Computed values

Q: What does HSE06 hybrid DFT give for a P-for-C substitution (5-fold site) in monoclinic Mg₂C₃ (space group C2/m) (sublattice concentration 1/24) (remark: doubtful)?
A: The theoretical widest gap near the Fermi level is 0.976 eV.

Task: estimate the HSE06 hybrid DFT result for orthorhombic K₂P₃ (space group Fddd).
Answer: theoretical widest gap near the Fermi level 1.687 eV and theoretical gap between filled and empty levels 1.687 eV

Q: What does HSE06 hybrid DFT give for an Ir-for-In substitution in chalcopyrite CuInSe₂ (space group I4̄2d) (sublattice concentration 1/8)?
A: The theoretical widest gap near the Fermi level is 0.359 eV and the theoretical gap between filled and empty levels is 0.000 eV.
As measured, undoped CuInSe2 (chalcopyrite, I-42d) has a band gap of 1.02 eV (300 K).

Q: What does HSE06 hybrid DFT give for a C-for-N substitution (next to 4 In and 2 Sc) in monoclinic YSc₄In₃N₈ (space group P2/m) (sublattice concentration 1/16) (remark: doubtful: the moment doesn't fit the electron count, so bands are partly filled on this k-mesh)?
A: The theoretical widest gap near the Fermi level is 1.059 eV, the theoretical gap between filled and empty levels is 0.000 eV, the net spin moment of the cell is 0.751 μB and the largest spin moment on one atom is 0.331 μB.

Task: estimate the HSE06 hybrid DFT result for a sheet of Hf2Ti2SnS10.
Answer: theoretical widest gap near the Fermi level 1.486 eV and theoretical gap between filled and empty levels 1.486 eV

Task: estimate the HSE12s result for orthorhombic W₆PCl₁₇ (space group Imm2) (remark: doubtful: a missing or small moment may come from starting with too little spin, or none).
Answer: theoretical widest gap near the Fermi level 0.435 eV and theoretical gap between filled and empty levels 0.214 eV

Q: What does HSE06 hybrid DFT give for orthorhombic MgHg₄SeTe₄ (space group Imm2)?
A: The theoretical widest gap near the Fermi level is 0.299 eV and the theoretical gap between filled and empty levels is 0.299 eV.

Q: What does r2SCAN meta-GGA give for Zr substituting for In in CuInTe2 (space group I-42d) (1 in 10) (remark: doubtful)?
A: The theoretical widest gap near the Fermi level is 0.374 eV.
Experimentally, undoped CuInTe2 (chalcopyrite, I-42d) has a band gap of 0.95 eV (298 K).

Q: What does HSEsol give for monoclinic Mg₈O₂AsS₅ (space group Cc) (middle dopant pair)?
A: The theoretical widest gap near the Fermi level is 1.350 eV, the theoretical gap between filled and empty levels is 1.350 eV, the net spin moment of the cell is 2 μB and the largest spin moment on one atom is 0.473 μB.

Q: What does B3PW91 give for a neutral Te monovacancy (site 5 of 8) in monoclinic Sn₂BiSb₃Te₈ (space group Cm) (42-atom supercell)?
A: The theoretical widest gap near the Fermi level is 0.597 eV and the theoretical gap between filled and empty levels is 0.597 eV.

Q: What does rVV10 give for neutral antisite Te on the Zn sublattice in trigonal ZnTe (space group P3̄m1) (36-atom supercell)?
A: The theoretical widest gap near the Fermi level is 0.444 eV and the theoretical gap between filled and empty levels is 0.444 eV.
Measurements on undoped ZnTe (zincblende, F-43m) find a band gap of 2.3 eV.

Q: What does HSE06 hybrid DFT give for monoclinic CdZn₅S₅Se (space group Cm)?
A: The theoretical widest gap near the Fermi level is 2.458 eV and the theoretical gap between filled and empty levels is 2.458 eV.

Task: estimate the HSEsol result for Ta substituting for W in CuWO4 (space group P21/c) (1 in 4) (remark: not the ground state).
Answer: theoretical widest gap near the Fermi level 0.791 eV, theoretical gap between filled and empty levels 0.791 eV, net spin moment of the cell 5 μB and largest spin moment on one atom 1.071 μB
As measured, undoped CuWO4 (P-1) has a band gap of 2.25 eV.

Task: estimate the DFT (PBEsol) result for a neutral Ge monovacancy (site 2 of 2) in trigonal SnGe₂Te₃ (space group P3m1) (24-atom supercell).
Answer: theoretical widest gap near the Fermi level 0.420 eV and theoretical gap between filled and empty levels 0.000 eV

Q: What does HSE06 hybrid DFT give for rhombohedral La₂PbSnO₆ (space group R3)?
A: The theoretical widest gap near the Fermi level is 3.796 eV and the theoretical gap between filled and empty levels is 3.796 eV.

Task: estimate the r2SCAN meta-GGA result for a Pd-for-Ge substitution in alpha-quartz GeO₂ (space group P3₁21) (sublattice concentration 1/9).
Answer: theoretical widest gap near the Fermi level 1.019 eV and theoretical gap between filled and empty levels 1.019 eV
As measured, undoped GeO2 (hexagonal, quartz type, P3121) has a band gap of 6.6 eV.

Task: estimate the PBEsol0 result for a Te-for-I substitution in monoclinic CsH₂SI (space group P2₁/m) (sublattice concentration 1/6).
Answer: theoretical widest gap near the Fermi level 2.282 eV, theoretical gap between filled and empty levels 1.899 eV, net spin moment of the cell 1 μB and largest spin moment on one atom 0.571 μB

Q: What does N12 give for Ta substituting for Cu in CuBS2 (space group I-42d) (1 in 8)?
A: The theoretical widest gap near the Fermi level is 1.203 eV and the theoretical gap between filled and empty levels is 0.108 eV.
Experimentally, CuBS2 (I-42d) has an optical gap of 3.61 eV (at an unstated temperature, by diffuse reflectance, on a powder).

Q: What does HSE06 hybrid DFT give for a neutral Pt monovacancy (site 2 of 2) in orthorhombic Rb₂Pt₃S₄ (space group Fmmm) (36-atom supercell)?
A: The theoretical widest gap near the Fermi level is 1.711 eV and the theoretical gap between filled and empty levels is 0.290 eV.

Task: estimate the DFT-LDA result for a Te-for-As substitution (site 3 of 4) in rhombohedral ZnGa₄As₄S (space group R3m) (sublattice concentration 1/16).
Answer: theoretical widest gap near the Fermi level 0.246 eV and theoretical gap between filled and empty levels 0.000 eV

Task: estimate the r2SCAN meta-GGA result for monoclinic In₈P₃As₅ (space group Cm).
Answer: theoretical widest gap near the Fermi level 0.385 eV and theoretical gap between filled and empty levels 0.385 eV

Q: What does HSE06 hybrid DFT give for a Bi-for-As substitution in AlAs (12.5% Bi substitution)?
A: The theoretical widest gap near the Fermi level is 1.330 eV and the theoretical gap between filled and empty levels is 1.330 eV.
Measurements on undoped AlAs (zincblende, F-43m) find a band gap of 2.15 eV (298 K).

Task: estimate the r2SCAN meta-GGA result for orthorhombic BaTiO₃ (space group C222₁).
Answer: theoretical widest gap near the Fermi level 2.506 eV and theoretical gap between filled and empty levels 2.506 eV
Experimentally, BaTiO3 (tetragonal, P4mm) has a band gap of 3.2 eV (approximate).

Task: estimate the DD-RSH-CAM result for a Zr-for-Hf substitution in trigonal HfTi₃Si₂C₆ (space group P3m1) (sublattice concentration 1/4).
Answer: theoretical widest gap near the Fermi level 1.433 eV and theoretical gap between filled and empty levels 1.433 eV

Task: estimate the HSE06+D3(BJ) result for WMo3Se6Te2 (space group P-6m2).
Answer: theoretical widest gap near the Fermi level 0.972 eV and theoretical gap between filled and empty levels 0.972 eV

Task: estimate the DD-r2SCANH result for neutral antisite Mg on the Zn sublattice in tetragonal MgZnS₂ (space group I4̄2d) (32-atom supercell).
Answer: theoretical widest gap near the Fermi level 4.876 eV and theoretical gap between filled and empty levels 4.876 eV

Q: What does HSE06 hybrid DFT give for a neutral Te self-interstitial in trigonal GeBi₂Sb₂Te₇ (space group P3̄m1) (36-atom supercell)?
A: The theoretical widest gap near the Fermi level is 0.694 eV and the theoretical gap between filled and empty levels is 0.694 eV.

Task: estimate the HISS result for monoclinic Cd₈S₂Se₅Te (space group Cm).
Answer: theoretical widest gap near the Fermi level 1.507 eV and theoretical gap between filled and empty levels 1.507 eV

Task: estimate the HSE06 hybrid DFT result for monoclinic Pb₃Cd₂S₅ (space group C2/m).
Answer: theoretical widest gap near the Fermi level 1.403 eV and theoretical gap between filled and empty levels 1.403 eV

Q: What does r2SCAN+D3(BJ) give for Cl substituting for Se (site 1 of 3) in monoclinic As2Se3 (space group P21/c) (1 in 24)?
A: The theoretical widest gap near the Fermi level is 1.036 eV and the theoretical gap between filled and empty levels is 0.000 eV.
In experiments on undoped As2Se3 (P21/c), the band gap is 1.85 eV.

Q: What does HSE06 hybrid DFT give for a neutral H monovacancy in tetragonal RbK₂H₂F (space group I4/mmm) (30-atom supercell)?
A: The theoretical widest gap near the Fermi level is 2.790 eV, the theoretical gap between filled and empty levels is 1.182 eV, the net spin moment of the cell is 1 μB and the largest spin moment on one atom is 0.020 μB.

Task: estimate the HSE06 hybrid DFT result for a Bi-for-P substitution in orthorhombic BeGePAs (space group I2₁2₁2₁) (sublattice concentration 1/16).
Answer: theoretical widest gap near the Fermi level 1.295 eV and theoretical gap between filled and empty levels 1.295 eV